DFT results

compound & symmetry & system & method & remark & result & experiment \\
\hline
monoclinic Sm$_2$NiSnO$_6$ & P2$_1$/c & - & r2SCAN+U & - & mean Bader charge (Sm) 2.20 e; mean Bader charge (Ni) 1.33 e; mean Bader charge (Sn) 2.51 e; mean Bader charge (O) -1.37 e & - \\
CrHfVO6 & P42nm & - & r2SCAN+U & - & electron mass (in the ab plane) 1.7 m_e; electron mass (along c) 2.1 m_e & - \\
LiLaSiO4 & P21/c & - & r²SCAN & - & energy above hull 22 meV/atom; cohesive energy 6.29 eV/atom; density 4.21 g/cm³ & - \\
orthorhombic BaY$_2$NiO$_5$ & Immm & - & r2SCAN+U & - & rms displacement along one axis at 298 K (Ba) 0.092 Å; rms displacement along one axis at 298 K (Y) 0.062 Å; rms displacement along one axis at 298 K (Ni) 0.073 Å; rms displacement along one axis at 298 K (O) 0.088 Å & - \\
triclinic CoMnO$_4$ & P$\bar{1}$ & - & r2SCAN+U shifted to the HSE06 gap & - & calculated onset above band gap 0.40 eV; onset of direct absorption at 10 per μm 1.95 eV; direct absorption at 589 nm 21 per μm; efficiency of an ideal solar cell 0.5 μm thick by direct absorption 19.3 % & - \\
VSiO3 & C2/c & - & r2SCAN+U & - & highest phonon frequency 1130 cm-1; highest longitudinal phonon frequency at gamma 1117 cm-1; mean phonon frequency 482 cm-1; Debye temperature of the mean phonon frequency 925 K; widest phonon gap 93 cm-1; zero point energy 89.7 meV/atom & - \\
orthorhombic La$_3$Gd$_5$O$_{12}$ & I2$_1$2$_1$2$_1$ & - & r²SCAN & - & mean electron mass 0.70 m_e & - \\
monoclinic CrV$_2$O$_6$ & Pc & - & r2SCAN+U & - & elastic constant (C46) -14.4 GPa & - \\
orthorhombic NaCeCuTe$_3$ & Cmcm & - & r2SCAN+rVV10 & - & mean Bader basin volume (Na) 10.7 Å³; mean Bader basin volume (Ce) 20.7 Å³; mean Bader basin volume (Cu) 16.3 Å³; mean Bader basin volume (Te) 42.6 Å³ & - \\
rhombohedral La$_2$MgPt$_6$B & R$\bar{3}$m & - & r²SCAN & - & mean Bader charge (La) 1.67 e; mean Bader charge (Mg) 1.56 e; mean Bader charge (Pt) -0.88 e; mean Bader charge (B) 0.36 e & - \\
tetragonal HfZrSi$_2$O$_8$ & I$\bar{4}$ & -1.2% biaxial strain parallel to (001) & r²SCAN & without LO-TO splitting & top optical phonon 918 cm-1 & unstrained HfZrSi2O8 (alloy, I41/amd): highest zone-centre phonon = 1014 cm⁻¹ (Raman spectroscopy) \\
orthorhombic Nb$_2$B$_3$ & Cmcm & T = 300 K & r²SCAN & metallic, and in good metals electrons carry most of the heat; the lattice part leaves out scattering by electrons, so may be too high & electronic thermal conductivity by Wiedemann Franz at 300 K 62 W/(m K); lattice thermal conductivity (a) 74 W/(m K); lattice thermal conductivity (b) 47 W/(m K); lattice thermal conductivity (c) 86 W/(m K) & - \\